{"formula": "scandium yttrium nitride ScYN2", "sg": "R3m", "xc": "GGA-PBE", "volume [Å³/atom]": 16.4}
{"formula": "Zn2STe", "sg": "P-4m2", "case": "+1.5% biaxial strain parallel to (001)", "xc": "MACE-MPA-0 (machine-learned potential)", "volume [Å³/atom]": 25.2}
{"formula": "iridium disulfide (IrS2)", "sg": "Pa-3", "xc": "r²SCAN", "volume [Å³/atom]": 15.6, "experimental value": "IrS2 (Pnma): volume 16.54 Å³/atom (diffraction)"}
{"formula": "scandium magnesium aluminum carbide Sc2MgAlC4", "sg": "Immm", "xc": "r²SCAN", "volume [Å³/atom]": 11.4}
{"formula": "Mn3Ni2Ga", "sg": "Pmmm", "xc": "r²SCAN", "volume [Å³/atom]": 13.0}
{"formula": "sodium thorium sulfide Na2ThS3", "sg": "C2/c", "xc": "HSEsol", "volume [Å³/atom]": 23.4}
{"formula": "cesium lanthanum tin selenide CsLaSnSe4", "sg": "P21", "xc": "r2SCAN+rVV10", "volume [Å³/atom]": 33.9}
{"formula": "PON", "sg": "Pna21", "xc": "HSE06", "volume [Å³/atom]": 12.7}